DFT results

compound  symmetry  case  method  result  measured
Nb$_{6}$RhW  I4/mmm  nickel replacing rhodium, 1 in every 4 substituted  DFT-r2SCAN  density of states within about 0.4 eV of the Fermi level 0.788 states/eV per atom  -
Si$_{2}$SrZn$_{2}$  P4/nmm  -  DFT-r2SCAN  formation energy -0.32 eV per atom  -
AlAs$_{2}$GaIn$_{2}$Sb$_{2}$  Pm  -1.5% equibiaxial strain in (001)  PET-OMAD-S (machine-learned potential)  lowest optical phonon at the zone centre (negative if imaginary) 38.58 cm⁻¹  -
AgCl$_{6}$Na$_{2}$Tl  R3  -  DFT-PBEsol  elastic constant C44 8.59 GPa; Poisson's ratio (Hill average) 0.378; longitudinal speed of sound in a polycrystal 3.271 km/s; transverse speed of sound in a polycrystal 1.447 km/s; elastic Debye temperature 166.9 K  -
B2 AlCo  -  -  r2SCAN+rVV10  isotropic shear modulus 140 GPa; isotropic Young's modulus 334 GPa; isotropic Poisson's ratio 0.193; elastic constant C11 330 GPa; elastic constant C12 107 GPa; elastic constant C13 107 GPa  Young's modulus 294 GPa (B2)
C$_{4}$O$_{2}$S$_{4}$  P2$_{1}$/c  -  r2SCAN+D3(BJ)  volume 16.7 Å³ per atom  volume 17.27 Å³/atom (293 K, diffraction)
half-Heusler ScPtSb  F-43m  -1% biaxial strain in the (110) plane  DFT-PBEsol  lowest optical phonon at the zone centre (negative if imaginary) 158.6 cm⁻¹; mean lattice thermal conductivity at 300 K 14.15 W/(m K); mean lattice thermal conductivity at 300 K with a single isotope of each element 14.25 W/(m K)  -
GaGe$_{7}$Zr$_{4}$  I-4m2  -  DFT-r2SCAN  states at the Fermi level 0.23 per eV per atom  -
BaN$_{8}$Si$_{6}$  Imm2  barium vacancy defect, under the most favorable growth conditions for the defect  r2SCAN with HSE06 band edges  formation energy with Fermi level in mid gap 3.94 eV  -
AlSeSi  R-3m  n-type conduction  r2SCAN + spin-orbit coupling  Seebeck coefficient at 600 K (doping 1e+18 per cm³) -630 μV/K; Seebeck coefficient at 600 K (doping 1e+19 per cm³) -432 μV/K; Seebeck coefficient at 600 K (doping 1e+20 per cm³) -238 μV/K; Seebeck coefficient at 600 K (doping 1e+21 per cm³) -77 μV/K  -
NbNi3  Pm-3m  -  DFT (LDA)  lowest optical phonon at the zone centre (negative if imaginary) 165.5 cm⁻¹  -
BiCo$_{2}$Cu$_{2}$In  P3m1  -  DFT-PBEsol  density of states within about 0.2 eV of the Fermi level 0.919 states/eV per atom; spin polarisation near the Fermi level -40.81 %; largest spin moment on one atom 0.690 μB  -
MoS$_{4}$W  Cmm2  antisite sulfur on the tungsten sublattice, under the most favorable growth conditions for the defect  r2SCAN+rVV10 with HSE06 band edges  formation energy with Fermi level in mid gap 3.06 eV  -
BaMg$_{2}$S$_{3}$  Immm  temperature: 1200  PET-MAD  difference between the largest and the smallest expansion along the cell's axes, from 300 K to 1200 K, in dynamics under a universal potential 21.8 10⁻⁶/K  -
P$_{3}$PdSi$_{2}$  Imm2  -  DFT-r2SCAN  absorption of a small sphere in water (400 to 700 nm) 6.6 μm²/μm³; absorption of a small sphere in water (700 to 1350 nm) 3.3 μm²/μm³  -
AgHgPO4  Fdd2  -  DFT-HSE06  calculated band gap 1.87 eV  -